r2SCAN+rVV10 run on calcium indium phosphide (Ca3InP) in C2/m, no. 12 finished: n(In 5s) per atom summed over filled states = 1.5, centre of gravity of the occupied In 5s states with respect to the Fermi energy = -5.20 eV, n(In 5p) per atom summed over filled states = 3.2, centre of gravity of the occupied In 5p states with respect to the Fermi energy = -1.18 eV, n(P 3p) per atom summed over filled states = 5.0, centre of gravity of the occupied P 3p states with respect to the Fermi energy = -2.18 eV
r2SCAN+rVV10 run on ordered Hg0.5Cd0.5ReO4 in C2/m, no. 12 finished: hole eff. mass (b direction) = 1.6 mₑ, effective hole mass parallel to a = 5.1 mₑ
r2SCAN run on Fe2Si in P-3m1 finished: total magnetic moment per atom = 0.00 μB per atom
r2SCAN run on Mn-Pt-Al compound MnPt2Al4 in R-3m, no. 166 (remark: metallic, and in good metals electrons carry most of the heat) finished: bulk modulus divided by modulus of rigidity = 2.05, longitudinal elastic wave velocity (vl) = 5.39 km s⁻¹, transverse sound velocity = 2.93 km s⁻¹, Debye-averaged speed of sound = 3.27 km s⁻¹, ΘD = 391 K, minimum phonon thermal conductivity = 1.0 W/(m·K)
r2SCAN run on Nd-Pt compound NdPt2 in Fd-3m, no. 227 finished: Pt–Pt nearest-neighbor distance = 2.74 Å, minimum Nd–Pt interatomic distance = 3.22 Å
r2SCAN run on Sc-Ti-Pd compound Sc3TiPd4 in I4/mmm, no. 139, biaxial ε∥ = +2%, (001) plane finished: near-Fermi-level density of states (DOS, window half-width ≈ 0.2 eV) = 0.862 states/eV per atom, strain energy = 6.352 meV per atom, mean in-plane stress σ∥ (positive = tensile) = 3.070 GPa
PBEsol run on manganese iron silicide (MnFe2Si) in Fm-3m, no. 225, Re(Mn) defect, 1/8 substitution finished: cell parameter a = 5.545 Å, average of the 8 shortest interatomic distances from the doping site = 2.410 Å, volume change per atom = 1.391 %
r2SCAN+rVV10 run on holmium yttrium silver telluride (HoYAg2Te4) in Cmm2, no. 35 finished: energy offset between the first and second valence bands = 0.15 eV
r2SCAN run on vanadium cobalt silicide (VCoSi) in Pnma, no. 62 finished: volume = 11.9 Å³/atom [measured: volume = 12.23 Å³/atom (293 K, diffraction)]
r2SCAN with HSE06 band edges run on AgIn(SO4)2 in C2/m, interstitial In (remark: further charges may be stable) finished: (+1/+3) CTL above the VBM = 1.17 eV, (+1/+3) CTL below the CBM = 3.14 eV
r2SCAN+rVV10 run on C11H15N3O7 in P-1, no. 2 finished: energy offset between the first and second valence bands = 0.01 eV
r2SCAN run on magnesium gallium rhodium oxide (MgGaRhO4) in Imma, no. 74 finished: compression modulus = 200 GPa
HSE06 run on Rb2SiTe2Se in C2/m, no. 12 finished: calculated minimum direct band gap = 2.28 eV, calculated electronic band gap Eg with SOC included = 2.19 eV, calculated min. direct gap (incl. SOC) = 2.19 eV
MACE-MPA-0 (machine-learned potential) run on ordered K0.5Na0.5CN in Pmc21, no. 26 (remark: doubtful: it relaxed to a cell whose proportions differ from the given one's by over 8%) finished: highest Γ-point phonon frequency of the simulation cell = 2155 1/cm
r2SCAN run on Dy2Mo3O10(SeO3)2·H2O in P21/m, no. 11 (remark: 4f levels left out) finished: E above hull = 0.0 meV per atom, volumetric mass density = 5.11 g/cm3
r2SCAN run on Zr2Rh2BiSb in Pm finished: E above hull = 1 meV per atom, cohesive energy = 5.50 eV atom⁻¹, volumetric mass density = 9.32 g/cm3, formation enthalpy with spin-orbit coupling = -0.961 eV atom⁻¹
r2SCAN run on Fe2NiIr in Pmmm finished: minimum Fe–Ni interatomic distance = 2.55 Å, minimum Fe–Ir interatomic distance = 2.58 Å
r2SCAN run on calcium magnesium selenide (CaMg5Se6) in C2/m, no. 12, external pressure of 2 GPa finished: lowest optical phonon frequency at Γ (imaginary shown as negative) = 101.3 1/cm, direction-averaged optical dielectric constant = 5.704, long-wavelength index of refraction (isotropic average) = 2.388
r2SCAN run on rhenium osmium aluminum germanide (ReOs2Al3Ge2) in P4/mmm, no. 123 finished: total magnetic moment per atom = 0.00 μB per atom
r2SCAN run on ordered BeGeAs0.5P1.5 in C2, no. 5 finished: mean linear thermal expansivity at 100 K = 1.1 10⁻⁶/K, mean linear thermal expansivity at 200 K = 3.8 10⁻⁶/K, mean linear thermal expansivity at 300 K = 5.4 10⁻⁶/K, mean linear thermal expansivity at 400 K = 6.2 10⁻⁶/K, mean linear thermal expansivity at 500 K = 6.7 10⁻⁶/K, mean linear thermal expansivity at 700 K = 7.1 10⁻⁶/K
r2SCAN+rVV10 with HSE06 band edges run on tetragonal bismuth(III) oxychloride, Cl(i) defect, under the most favorable growth conditions for the defect finished: formation energy at the VBM for charge state +1 = 1.86 eV, formation energy at the VBM for charge state 0 = 4.01 eV, formation energy at the VBM for charge state -1 = 5.63 eV
r2SCAN run on CrB4 in Immm finished: intraband plasma frequency = 2.46 eV, Fermi velocity vF (rms) = 4.51 ×10⁵ m/s, λ × ρ0 = 38.6 ×10⁻¹⁶ Ω m², ωp,min = 1.39 eV, plasma frequency along the direction where it is highest = 3.11 eV, ρ0λ along the best axis = 26.5 ×10⁻¹⁶ Ω m²
r2SCAN+rVV10 run on magnesium oxide (100) [Fm-3m]/lead titanate (210) [P4mm] finished: shortest film–substrate distance = 1.98 Å, dipole potential step across the interface = -0.89 eV
r2SCAN run on francium thallium iodide (Fr2Tl3I5) in C2/m, no. 12 finished: calculated band gap = 3.13 eV
r2SCAN+U run on Mg0.75Mn0.25V2O4 in I41/a, no. 88, random solid solution finished: mean first-shell distance R for Mg–O pairs = 1.97 Å, mean first-shell distance R for Mn–O pairs = 2.02 Å
HSE06 run on NaRbSiF6 in P312, no. 149 finished: calculated band gap = 9.01 eV
HSE06 run on C12H8ClNO2S2 in P-1, no. 2 finished: calculated band gap = 2.45 eV
r2SCAN run on Mg-Ga-Al compound Mg2GaAl2 in Cmmm, no. 65 finished: wavelength of the reflectance dip = 580 nm, reflectance at the dip minimum = 81 %
HSE06 run on ordered Mg0.25Hg0.75S in R3m, no. 160 finished: volumetric mass density = 6.214 g/cm3, mean NN distance = 2.523 Å, cell parameter a = 4.153 Å, unit cell dimension c = 40.49 Å, average first-shell bond length around the Mg site = 2.451 Å
r2SCAN run on ordered W0.75Mo0.25 in Fm-3m, no. 225 finished: compression modulus = 309 GPa
LDA run on Ca5Mg in P4/mmm (remark: doubtful: it relaxed to a cell whose proportions differ from the given one's by over 8%) finished: volume = 34.7 Å³/atom
SevenNet-0 (machine-learned potential) run on PtSSe, As(Se) defect (site 2 of 3) in a sheet, 1/9 substitution finished: energy of substitution = 0.20 eV